r2SCAN+D3(BJ)-ATM predicts that K<sub>3</sub>CuC<sub>4</sub>N<sub>4</sub> (space group R3c) has a volume of 18.6 Å^3/atom.
r2SCAN meta-GGA predicts that NaRa2O6Br (space group Fm-3m) has a volume of 14.6 Å^3/atom.
r2SCAN meta-GGA gives SrAg<sub>12</sub> (space group I4/mmm) a volume of 19.4 Å^3/atom.
PET-MAD-S 1.6 (machine-learned potential) gives Ta2SiGe3 (space group Amm2) a volume of 15.6 Å^3/atom.
r2SCAN+U+rVV10 gives Fe<sub>10</sub>OF<sub>19</sub> (space group Amm2) a volume of 11.9 Å^3/atom.
r2SCAN meta-GGA gives KGe<sub>2</sub>N<sub>3</sub> (space group Cmc2<sub>1</sub>) a volume of 13.1 Å^3/atom.
r2SCAN meta-GGA gives La<sub>2</sub>Rh<sub>3</sub>Au<sub>4</sub> (space group Fmmm) a volume of 19.6 Å^3/atom.
Experimentally, Te (P3121) at ambient pressure has a volume of 34.00 Å³/atom (diffraction). r2SCAN meta-GGA gives tellurium (space group Pm-3m) (at 6 GPa) a volume of 29.6 Å^3/atom.
HSE06 hybrid DFT predicts that Ta<sub>6</sub>Cr<sub>2</sub>FeCo<sub>3</sub> (space group Immm) has a volume of 14.7 Å^3/atom.
r2SCAN meta-GGA predicts that Ag2SnGeS4 (space group Ama2) has a volume of 22.9 Å^3/atom.
r2SCAN meta-GGA gives Ca4AcIr (space group I4/m) a volume of 39.2 Å^3/atom.
Measurements on Co2MnSi (Fm-3m) find a volume of 11.09 Å³/atom (diffraction). r2SCAN meta-GGA predicts that Heusler Co<sub>2</sub>MnSi has a volume of 10.9 Å^3/atom.
r2SCAN meta-GGA predicts that FeCoGaSi (space group F-43m) has a volume of 10.8 Å^3/atom.
r2SCAN+rVV10 gives Mg<sub>5</sub>CrAs<sub>4</sub> (space group P2<sub>1</sub>/c) a volume of 20.6 Å^3/atom.
rigid-ion Morse (force field) predicts that Mg<sub>3</sub>Zn<sub>2</sub>O<sub>5</sub> (space group C2/m) (+0.75% isotropic strain within the (010) plane) has a volume of 9.4 Å^3/atom.
HSE06+D3(BJ) gives Sn2VReS8 (space group Imm2, orthorhombic) a volume of 18.5 Å^3/atom.
HSE06 hybrid DFT predicts that Y<sub>2</sub>ScInN<sub>4</sub> (space group Pmm2) has a volume of 13.2 Å^3/atom.
r2SCAN meta-GGA predicts that Sc4BiS2 (space group R-3m) has a volume of 21.3 Å^3/atom.
r2SCAN+rVV10 gives Cs<sub>6</sub>Ga<sub>13</sub>Ge<sub>13</sub>As<sub>8</sub> (space group F-43m) a volume of 24.3 Å^3/atom.
optPBE-vdW gives Hf<sub>2</sub>VTiO<sub>8</sub> (space group C222) a volume of 12.8 Å^3/atom.
r2SCAN+rVV10 gives PuO<sub>2</sub>(SeO<sub>3</sub>) (space group P2<sub>1</sub>/m) a volume of 14.7 Å^3/atom.
LAK predicts that Ge<sub>2</sub>ZrSnO<sub>6</sub> (space group P4/mmm) has a volume of 13.8 Å^3/atom.
r2SCAN meta-GGA predicts that Mn<sub>6</sub>Rh<sub>5</sub>Pt (space group Immm) has a volume of 14.2 Å^3/atom.
r2SCAN+rVV10 gives C<sub>13</sub>H<sub>14</sub>O<sub>3</sub>S<sub>2</sub> (space group P2<sub>1</sub>) a volume of 10.0 Å^3/atom.